{"compound": "Ti3Ge(110)/Mo2C(010) junction", "method": "r2SCAN+rVV10", "work of separation per unit area [J/m^2]": 5.46, "shortest interatomic distance across the interface [Å]": 2.07, "contact potential [eV]": -0.698}
{"compound": "W2VSnS8", "space_group": "Imm2", "system": "under biaxial strain of -0.75% in the (010) plane", "method": "BEEF-vdW", "net spin moment [μB per atom]": 0.1}
{"compound": "Al2SiO", "space_group": "I-42d", "system": "electrons", "method": "HSE06+SOC", "Seebeck coefficient at 600 K and a carrier concentration of 1e+18 cm⁻³ [uV/K]": 20, "Seebeck coefficient at 600 K and a carrier concentration of 1e+19 cm⁻³ [uV/K]": 15, "Seebeck coefficient at 600 K and a carrier concentration of 1e+20 cm⁻³ [uV/K]": -39}
{"compound": "Ge-doped HfO2 glass (5 cation % Ge)", "method": "r2SCAN+rVV10", "remark": "a learned potential made the glass", "ion-clamped dielectric constant": 4.34, "ε(0)": 20.2}
{"compound": "Sc8Fe2Ga", "space_group": "C2/m", "method": "r²SCAN", "E_f [eV atom⁻¹]": 0.0}
{"compound": "BaSr2LaPt", "space_group": "P4/mmm", "method": "r²SCAN", "volume-specific absorption cross-section σ_abs/V of a small sphere in H₂O (400–700 nm) [μm²/μm³]": 37, "volume-specific absorption cross-section σ_abs/V of a small sphere in H₂O (700–1350 nm) [μm²/μm³]": 8.4}
{"compound": "FrScTe2", "space_group": "P63/mmc", "method": "r²SCAN", "atomic volume [Å^3/atom]": 37}
{"compound": "In4GaN5", "space_group": "I-4", "experimental value": "In0.80Ga0.20N (alloy, P63mc): thermal conductivity = 5.1 W/(m K) (film, 302 nm, 295 K, time-domain thermoreflectance), thermal conductivity = 5.3 W/(m K) (film, 723 nm, 295 K, time-domain thermoreflectance)", "method": "PBEsol", "minimum optical phonon frequency ω_min at the Γ point (imaginary modes negative) [cm^-1]": 121.0, "directionally averaged lattice thermal conductivity κ_L at 300 K [W m-1 K-1]": 54.99, "lattice thermal conductivity perpendicular to the c axis at 300 K [W m-1 K-1]": 55.08, "lattice thermal conductivity κ_L along c at 300 K [W m-1 K-1]": 54.80, "average κ_L at 300 K (isotopically pure) [W m-1 K-1]": 55.67}
{"compound": "Ca3(BH4)3(BO3)", "space_group": "Cmc21", "method": "r²SCAN", "powder SHG coefficient [pm/V]": 0.45, "largest nonlinear optical coefficient d with fundamental and second harmonic polarised in the same direction [pm/V]": 0.73, "Miller coefficient [pm/V]": 0.071}
{"compound": "Ba2(BO3)Br", "space_group": "P-3m1", "system": "Si substituting for B (Si_B)", "method": "r2SCAN with HSE06 band edges", "0–0 transition energy for hole capture starting from charge state 0 [eV]": 2.94}
{"compound": "HfPb3O8", "space_group": "Immm", "method": "r2SCAN+rVV10", "calculated bandgap energy [eV]": 0.5}
{"compound": "K3AgPu2Se6", "space_group": "C2/m", "method": "r2SCAN+rVV10", "occupied Pu 5f band center relative to the valence band maximum [eV]": -1.40, "4p-projected electron count per Se site in the occupied bands": 4.7, "occupied Se 4p band center relative to the valence band maximum [eV]": -1.81}
{"compound": "Na2Ba6Si4O15", "space_group": "P21/c", "method": "r²SCAN", "density ρ [g/cm3]": 4.93, "energy relative to the most stable decomposition products [meV atom⁻¹]": -5, "cohesive energy of the solid [eV atom⁻¹]": 5.91}
{"compound": "YAl3C3", "space_group": "P63/mmc", "method": "r2SCAN+SOC", "remark": "The undoped crystal's own electrons and holes change the coefficient by 10 μV/K or more up to 10¹⁸ per cm³ at 300 K, up to 10¹⁹ at 600 K and up to 10²⁰ at 900 K, and the second set's often at heavier doping and lower temperature too. Those values, of which some even have their sign reversed, hang on the gap, and on giving electrons and holes the same relaxation time. r2SCAN usually makes a gap too narrow. HSE06 gives these bands a gap of 0.60 eV", "ratio of a-axis electrical conductivity to relaxation time at 300 K without doping [×10¹⁸ per Ω m s]": 0.026, "ratio of a-axis electrical conductivity to relaxation time at 600 K without doping [×10¹⁸ per Ω m s]": 0.61, "ratio of a-axis electrical conductivity to relaxation time at 900 K without doping [×10¹⁸ per Ω m s]": 2.4, "undoped electrical conductivity over relaxation time along the c axis at 300 K [×10¹⁸ per Ω m s]": 0.044, "undoped electrical conductivity over relaxation time along the c axis at 600 K [×10¹⁸ per Ω m s]": 0.92, "undoped electrical conductivity over relaxation time along the c axis at 900 K [×10¹⁸ per Ω m s]": 2.8}
{"compound": "ScPd2Ni", "space_group": "P4/mmm", "system": "ferromagnetic (001) sheets with alternating magnetization", "method": "r²SCAN", "net spin moment [μB per atom]": 0.0}
{"compound": "SrPdSi", "space_group": "P213", "system": "free carriers (electrons)", "method": "HSE06+SOC", "Seebeck coefficient at 300 K and a carrier concentration of 1e+18 cm⁻³ [uV/K]": 8, "Seebeck coefficient at 300 K and a carrier concentration of 1e+19 cm⁻³ [uV/K]": 8, "Seebeck coefficient at 300 K and a carrier concentration of 1e+20 cm⁻³ [uV/K]": 8, "Seebeck coefficient at 300 K and a carrier concentration of 1e+21 cm⁻³ [uV/K]": 8}